P4TeS4 in #4 by r2SCAN+D4 -> V/N 26.9 Å^3/atom
ordered Ta0.75Nb0.25C in #139 by PET-OMAD-S (machine-learned potential) -> C44 103.7 GPa, Voigt-Reuss-Hill Poisson ratio ν_VRH 0.286, polycrystalline P-wave velocity 6.197 km s⁻¹, polycrystalline shear wave velocity 3.392 km s⁻¹, Debye temperature from elastic constants 506.9 K
K2Ca(SO4)2·H2O in P21/m by DFT (r2SCAN) -> formation enthalpy -1.99 eV per atom; vs observed: formation enthalpy -3177 kJ/mol for K2Ca(SO4)2(H2O), or -2.058 eV/atom (monoclinic)
rock salt zirconium nitride in #225 by AM05 -> V/N 11.8 Å^3/atom; vs observed: volume 11.99 Å³/atom (diffraction)
InGa2N3 in #119 by DFT (PBEsol) -> bulk modulus B 167 GPa
lithium indium telluride (LiInTe2) in #166 by r2SCAN+rVV10 -> D_calc 5.82 g/cm³, energy relative to competing phases 86 meV atom⁻¹, atomization energy per atom 2.98 eV per atom; vs observed: LiInTe2 (tetragonal, I-42d): density 4.87 g/cm³
CoAg in #166 by DFT (PBE) -> V/N 14.6 Å^3/atom
fluorite-type barium chloride by rSCAN -> bulk modulus B 33 GPa; vs observed: BaCl2 (Pnma): bulk modulus 47.2 GPa
FeOsO4 in #12 by r2SCAN+U -> net magnetic moment μ 0.00 μB per atom
ordered HgTe0.25S0.75 in #215 by DFT (PBEsol) -> bulk modulus B 54 GPa
sodium tantalate (NaTaO3) in #161 by DFT (r2SCAN) -> maximum thickness-mode coupling k_t² for longitudinal bulk acoustic waves 10.7 %, highest longitudinal piezoelectric charge constant 25.0 pC/N, piezoelectric coefficient e33 along the direction of its maximum 4.96 C/m², maximum effective transverse piezoelectric coefficient e31,f 3.53 C/m², maximum piezoelectric voltage constant g33 26.9 mV m/N, largest ratio of the squared effective piezoelectric coefficient e31,f to the absolute permittivity 14.8 GPa
AlB2-type titanium diboride in #191 by DFT-LDA -> density of states within about 0.4 eV of the Fermi energy 0.128 states/eV per atom
NiAs-type VP in P63/mmc by DFT (PBE) -> density of states within about 0.2 eV of the Fermi energy 0.647 states/eV per atom, average Fermi velocity 2.298 10⁵ m/s
Sc2H2S in #194 by DFT (r2SCAN) -> net magnetic moment μ 0.00 μB per atom
Li8HfO6 in R-3, +2.4% biaxial strain in the (0001) plane by HSE06@PBE -> calculated minimum vertical band gap 7.050 eV
ZrIrBi in #216 by DFT (r2SCAN) -> static dielectric constant ε0 24.6
MnFeNi in #156 by MEAM (force field) -> lowest ω_opt(Γ) (< 0 if imaginary) 94.53 cm-1
potassium tetrachloroplatinate (K2PtCl4) in #123, point defect S_Cl, site fraction 1/16 by DFT (PBEsol) -> total magnetization of the cell 1 Bohr magnetons, largest local magnetic moment (spin contribution) 0.328 Bohr magnetons
Fe3(H2PO4)(PO4)(OH)5·H2O in #8 by r2SCAN+U+rVV10 -> D_calc 2.99 g/cm³
ordered K0.5Na0.5AuH3 in #119 by QSGW with the vertex -> QP energy gap at the vertex-corrected QSGW level 2.16 eV, minimum direct band gap from QSGW with vertex corrections 2.19 eV
Na4UO5 in #87 by DFT (r2SCAN) -> V/N 13.0 Å^3/atom
cerium bromide (CeBr3) in #176 by r2SCAN+U (remark: the magnetic order is undecided) -> net magnetic moment μ 0.25 μB per atom
NaMnBi in #129 by r2SCAN+rVV10 -> largest site-resolved magnetic moment 4.25 Bohr magnetons, Js 0.00 T, E(lowest non-FM order) − E(FM) -292 meV per magnetic atom; vs observed: ordered moment 4.58 μB (PbFCl type, for Mn, extrapolated to 0 K)
scheelite-type silver periodate by r2SCAN+rVV10 -> net magnetic moment μ 0.00 μB per atom